First-principles data

compound, space group, measured, functional, remark, result
B1 AlN, -, "AlN (F-43m): highest zone-centre phonon 646 cm⁻¹ (film, infrared spectroscopic ellipsometry)", r2SCAN, without LO-TO splitting, top zone-centre optical mode 466 cm^-1
NbMnB₄, P6/mmm, -, r2SCAN, -, spontaneous magnetization 0.63 T; DOS spin polarization at EF -3 %